Simulation summary

1. C4H12F4O2S2Sn2 (P-1): HSE06+D3(BJ) computed band-gap energy 5.10 eV
2. BaLaMn<sub>2</sub>S<sub>5</sub> (P4/mmm), -1.5% (001) biaxial strain: vdW-DF-cx computed band-gap energy 0.00 eV
3. Li3SmSb2 (P-3m1): HSE06 hybrid DFT (remark: 4f levels left out) computed band-gap energy 0.07 eV
4. BaZn(SO<sub>4</sub>)<sub>2</sub> (P-3): HSE06 hybrid DFT computed band-gap energy 7.36 eV
5. FeCoSi (Pnma): optPBE-vdW computed band-gap energy 0.00 eV
6. BeCdSe<sub>2</sub> (P-4m2), -0.5% (001) biaxial strain: r²SCAN+D3(BJ) computed band-gap energy 2.07 eV
7. MgCd<sub>2</sub>S<sub>3</sub> (Cmc2<sub>1</sub>): HSE06 hybrid DFT computed band-gap energy 2.94 eV
8. scheelite LuVO<sub>4</sub>: TPSSh computed band-gap energy 3.57 eV [experimental value: LuVO4 (I41/amd): band gap = 3.8 eV (single crystal)]
9. Y5AgS4 (C2/m): HSE06 hybrid DFT computed band-gap energy 0.00 eV
10. Pb8Cd2SeS5Te4 (Cm): DFT (PBEsol) computed band-gap energy 0.51 eV
11. Ga<sub>6</sub>AlN<sub>3</sub>As<sub>4</sub> (Imm2): HSE06 hybrid DFT computed band-gap energy 0.41 eV
12. GaV<sub>2</sub>Te<sub>4</sub> (C2/m): HSE06 hybrid DFT computed band-gap energy 0.00 eV
13. Mg3Ta2N4 (P21/m): r2SCAN meta-GGA computed band-gap energy 0.00 eV
14. SrRuGe<sub>3</sub> (I4mm), (100) facet, t<sub>film</sub> = 13.3 Å: WC computed band-gap energy 0.00 eV
15. LiO<sub>2</sub>Br (P4<sub>2</sub>/ncm): r²SCAN-L computed band-gap energy 1.78 eV
16. NiFeCr<sub>4</sub>S<sub>8</sub> (F-43m): HSE06 hybrid DFT computed band-gap energy 0.88 eV
17. Hg<sub>2</sub>SbF<sub>5</sub> (P1): HSE06 hybrid DFT computed band-gap energy 3.11 eV
18. SrAl<sub>2</sub>Te<sub>2</sub>Se<sub>2</sub> (Cccm): HSE06 hybrid DFT computed band-gap energy 2.90 eV
19. ZrSnO<sub>4</sub> (I4<sub>1</sub>/a): HSE06 hybrid DFT computed band-gap energy 4.99 eV
20. ScInS<sub>3</sub> (Cmc2<sub>1</sub>): HSE06+D3 computed band-gap energy 2.61 eV
21. CsYIn2I4Br2 (P1): r²SCAN0 computed band-gap energy 3.85 eV
22. r-BN: DFT-LDA computed band-gap energy 3.94 eV [experimental value: optical gap = 5.95 eV (3-layer polytype, 8 K, micro-photoluminescence)]
23. TlGaSSe (C2/m): optB86b-vdW computed band-gap energy 0.31 eV
24. Zn<sub>3</sub>SiAl (P6<sub>3</sub>mc): SG4 computed band-gap energy 0.00 eV